Computed values

When Mo in Im-3m (+1.5% shear strain between [110] and [001]) is calculated with PW91, the electronic DOS in a window of about ±0.2 eV centered on the Fermi energy is 0.621 states/eV per atom, the mean Fermi velocity ⟨v_F⟩ is 8.086 10⁵ m/s, the direction-averaged Drude plasma frequency is 8.930 eV and the (ρλ)_avg over directions is 5.748 10⁻¹⁶ Ω m². Experiment gives Mo (Im-3m) a product of resistivity and mean free path of 6.2 10⁻¹⁶ Ω m² (film, 295 K, by Fuchs' model, Fuchs-Sondheimer fit of resistivity against thickness). Experiment gives unstrained Mo (Im-3m) a plasma energy of 7.2 eV (295 K, Drude fit).
We ran r²SCAN on WSi₂Ru in Fm-3m, no. 225 and found that its volume is 13 Å3/atom.
We ran GGA-PBE on TiMoN₂ in Imm2, no. 44 and found that its minimum optical phonon frequency ω_min at the Γ point (imaginary modes negative) is 242.2 cm-1.
We ran r²SCAN on B3 ZnO ([110] axis strained uniaxially by +1.2%) and found that its m_h* (harmonic average over directions) is 0.502 m₀, its strain energy is 0.544 meV atom⁻¹ and its uniaxial stress (tension positive) is 1.367 GPa. In experiments on unstrained ZnO (P63mc), the hole mass is 0.59 m_e (overall value).
When antifluorite K2Se in Fm-3m is calculated with GGA-PBE, the volume is 39 Å3/atom. As measured, it has a volume of 37.69 Å³/atom (diffraction).
We ran GGA-PBEsol on HfSiC₂ in P-4m2, no. 115 (+1% (001) biaxial strain) and found that its polycrystalline shear modulus in the Voigt-Reuss-Hill approximation is 42.31 GPa, its polycrystalline Young's modulus (Hill) is 117.1 GPa, its stiffness matrix element C11 is 303.3 GPa, its stiffness matrix element C12 is 65.93 GPa, its stiffness matrix element C13 is 128.1 GPa and its stiffness matrix element C33 is 255.5 GPa.
When TiNbC2 in I41/amd is calculated with r²SCAN, the electronic DOS in a window of about ±0.2 eV centered on the Fermi energy is 0.276 states/eV per atom, the polycrystalline shear modulus in the Voigt-Reuss-Hill approximation is 219.2 GPa, the polycrystalline Young's modulus (Hill) is 525.4 GPa, the stiffness matrix element C11 is 634.0 GPa, the stiffness matrix element C12 is 119.5 GPa and the stiffness matrix element C13 is 123.3 GPa.
When AlB2-type YB₂ is calculated with GGA-PBEsol, the a-axis length is 3.273 Å, the c-axis lattice parameter is 3.822 Å, the crystallographic density D_x is 5.176 g/cc and the mean nearest-neighbour distance is 2.156 Å. When it is measured, a = 3.298 Å (AlB2 type) and the density is 5.05 g/cm³ (AlB2 type, calculated from lattice parameters).
We ran r2SCAN+rVV10 on CsCoTiO₄ in Pmmn, no. 59 and found that its bulk modulus K is 91 GPa.
We ran GGA-PBEsol on B4 MgSe and found that its bulk modulus K is 48 GPa. In experiments on MgSe (Fm-3m), the bulk modulus is 62.8 GPa (powder, energy-dispersive X-ray diffraction under pressure).
We ran GGA-PBEsol on sulfur on the nitrogen site in wurtzite BN (1 of 18 replaced) and found that its computed max. energy gap near E_F is 4.095 eV and its computed energy gap between occupied and unoccupied states is 0.000 eV. Experimentally, undoped BN (hexagonal, P63/mmc) has a band gap of 5.96 eV (indirect).
When the (100) surface of theta-Al2O3 in C2/m (11.6 Å film) is calculated with HSE06@PBE, the computed bandgap is 6.1 eV. As measured, bulk Al2O3 (θ, C2/m) has a band gap of 7.4 eV.
When IrAlSi in P4/nmm, no. 129 is calculated with r²SCAN, the crystallographic density D_x is 9.02 g/cc, the atomisation energy per atom is 5.68 eV per atom and the total density of states (TDOS) at E_F is 0.32 per eV per atom.
We ran r²SCAN on RbO₃I in R3m, no. 160 (remark: doubtful) and found that its computed bandgap is 3.2 eV. When it is measured, the band gap is 4.0 eV (powder).
We ran r²SCAN on GdNi₄In in F-43m, no. 216 and found that its largest atomic magnetic moment is 7.05 Bohr magnetons, its magnetization is 0.91 T, its magnitude of the spin polarization at the Fermi level is 26 % and its ferromagnetic stabilization energy relative to the lowest competing magnetic order is 4 meV per magnetic atom. When GdNi4In (F-43m) is measured, the saturation moment per atom is 1.15 μB (powder, 2 K, SQUID magnetometry).
We ran GGA-PBEsol on a 2D form of Ta₃WS₈ and found that its vacuum work function is 6.1 eV.